Computed values

PET-OMAD-S (machine-learned potential) run on CaMg2Ir (space group #63), (001) in-plane biaxial strain of -1% finished: volume = 21.3 Å³/atom
HSEsol run on Zr2Zn2GaGe (space group #187) finished: volume = 16.6 Å³/atom
rSCAN run on B2 iron monoaluminide finished: volume = 11.7 Å³/atom; vs measured: volume = 12.32 Å³/atom (diffraction)
r²SCAN run on Ca2IrO4 (space group #55) finished: volume = 12.4 Å³/atom; vs measured: Ca2IrO4 (P-62m): volume = 11.70 Å³/atom (diffraction)
r²SCAN run on ordered Sn0.5Ge0.5 (space group #216) finished: volume = 28.8 Å³/atom
r²SCAN run on Ba4(CN2)N2 (space group Pnma) finished: volume = 22.0 Å³/atom
rigid-ion Morse (force field) run on Mg2SiO4 (space group Fd-3m), -1.5% uniaxial strain along [111] finished: volume = 9.6 Å³/atom; vs measured: unstrained Mg2SiO4 (Fd-3m): volume = 9.36 Å³/atom (diffraction)
r²SCAN run on Ti15SbS32 (space group R-3m) finished: volume = 20.0 Å³/atom
SevenNet-l3i5 (machine-learned potential) run on Ir3RuCu2 (space group P4mm) finished: volume = 13.9 Å³/atom
r²SCAN run on Sr2BN2I (space group P21/m) finished: volume = 24.1 Å³/atom; vs measured: volume = 23.97 Å³/atom (diffraction)
vdW-DF-cx run on Tb2MgNi2 (space group #127) finished: volume = 19.5 Å³/atom
r²SCAN run on La2Zr3O9 (space group #2) finished: volume = 13.4 Å³/atom
r²SCAN run on La2Co2In (space group #65) finished: volume = 24.0 Å³/atom
PET-MAD-S 1.6 (machine-learned potential) run on BaAg2GeSe4 (space group #121) finished: volume = 27.0 Å³/atom; vs measured: BaAg2GeSe4 (I222): volume = 26.44 Å³/atom (diffraction)
r2SCAN+U+rVV10 run on CoSnWO6 (space group #13) finished: volume = 11.2 Å³/atom
r2SCAN+U run on LiZn7Ni7AlO16 (space group R3m) finished: volume = 9.3 Å³/atom
r²SCAN run on Mg2CdZn3Se6 (space group P3m1) finished: volume = 20.1 Å³/atom
r²SCAN run on LaNi2AsN (space group #63) finished: volume = 14.6 Å³/atom
PBEsol+U run on ordered Hg0.25Zn0.75Se (space group #115) finished: volume = 23.9 Å³/atom
r²SCAN run on TiFeZn (space group I4mm) finished: volume = 13.9 Å³/atom
r²SCAN run on titanium(IV) carbide (space group #191) finished: volume = 10.6 Å³/atom; vs measured: TiC (Fm-3m): volume = 10.13 Å³/atom (diffraction)
r2SCAN+D4 run on Ge2SiAs (space group R-3m) finished: volume = 22.4 Å³/atom
SevenNet-0 (machine-learned potential) run on Mg2In3 (space group #166), (11-20) in-plane biaxial strain of -4.5% finished: volume = 24.5 Å³/atom
r2SCAN+rVV10 run on Ba3Bi4 (space group #43) finished: volume = 41.5 Å³/atom
r2SCAN+rVV10 run on Lu2SnO4 (space group #148) finished: volume = 15.8 Å³/atom
revPBE+D3 run on hcp elemental erbium finished: volume = 29.7 Å³/atom; vs measured: volume = 30.50 Å³/atom (43 K, diffraction)
r2SCAN+rVV10 run on Mg2Zn2N2IBr (space group #61) finished: volume = 19.5 Å³/atom
r²SCAN run on SrMg2PAs (space group #107) finished: volume = 23.5 Å³/atom
r²SCAN run on NaGaSi3O8 (space group P-1) finished: volume = 12.9 Å³/atom
r²SCAN run on Zr5SbP2 (space group #140) finished: volume = 19.5 Å³/atom
r2SCAN+rVV10 run on Tl2Cd(TeO3)2 (space group C2/m) finished: volume = 17.9 Å³/atom
r2SCAN+rVV10 run on BaPd2SnSe4 (space group #121) finished: volume = 25.5 Å³/atom